DFT results

- tetragonal V-Fe compound VFe₃ [I4/mmm]: r²SCAN+rVV10 (remark: doubtful) volume 12.0 A^3/atom
- monoclinic thallium aluminum vanadium oxide TlAlV₂O₈ [C2/m]: r²SCAN volume 12.6 A^3/atom
- rhombohedral InB₄NP₄ [R3m]: r²SCAN+SOC volume 12.5 A^3/atom
- CsCl-type AlRu, -4.5% axial strain in the [111] direction: r²SCAN+rVV10 volume 12.9 A^3/atom; vs measured: unstrained AlRu (Pm-3m): volume = 13.39 Å³/atom (diffraction)
- trigonal zirconium tantalum carbide ZrTa₅C₄ [P3m1]: PET-OMAD-S (machine-learned potential) volume 13.4 A^3/atom
- monoclinic La-Pd-Sn compound LaPd₂Sn₂ [C2/m]: GGA-PBEsol volume 22.5 A^3/atom
- monoclinic potassium vanadium molybdenum oxide KVMoO₆ [Cc]: r²SCAN volume 14.8 A^3/atom
- monoclinic Sn₃Te₂I₂ [C2/m]: r²SCAN+rVV10 volume 36.6 A^3/atom
- cubic AlLaO₃ [Pm3̄m]: SevenNet-l3i5 (machine-learned potential) volume 11.1 A^3/atom; vs measured: volume = 11.08 Å³/atom (diffraction)
- tetragonal Ti-Be compound Ti₅Be₃ [P4/mmm]: r²SCAN volume 13.9 A^3/atom
- orthorhombic RbPSe₃ [Immm]: PET-OMat-S (machine-learned potential) volume 34.1 A^3/atom; vs measured: RbPSe3 (P3121): volume = 29.22 Å³/atom (100 K, diffraction)
- Ag6Au5Ga [Immm]: r²SCAN volume 17.3 A^3/atom
- hexagonal strontium platinum silicide SrPt₃Si₂ [P6/mmm]: r²SCAN volume 17.6 A^3/atom
- tetragonal Au-In compound Au₂In [I4/mmm]: r²SCAN volume 19.4 A^3/atom
- Ba3Bi2O7 [I4/mmm]: r²SCAN volume 17.7 A^3/atom
- monoclinic TiK₂OS₂ [C2/c]: r²SCAN volume 22.7 A^3/atom
- orthorhombic Hf-Ir-In compound Hf₅Ir₂In₄ [Pbam]: r²SCAN volume 20.2 A^3/atom
- tetragonal Ni-Cu-Al compound Ni₂CuAl [P4/mmm]: r²SCAN volume 11.2 A^3/atom
- cubic beryllium zinc telluride BeZn₃Te₄ [P4̄3m]: BEEF-vdW volume 28.2 A^3/atom
- CaF2 [P42/mnm]: r²SCAN volume 15.8 A^3/atom; vs measured: CaF2 (Fm-3m): volume = 13.59 Å³/atom (298 K, diffraction)
- orthorhombic LaAs₃O₉ [Cmcm]: r²SCAN volume 11.1 A^3/atom
- tetragonal Sr-Mg-Au-Sn compound Sr₂MgAu₄Sn₃ [P4̄m2]: r²SCAN volume 24.6 A^3/atom
- tetragonal tantalum vanadium germanide TaV₂Ge₂ [P4/mbm]: LDA volume 14.2 A^3/atom
- trigonal GaFeTeO₆ [P3̄1c]: r²SCAN+U volume 10.6 A^3/atom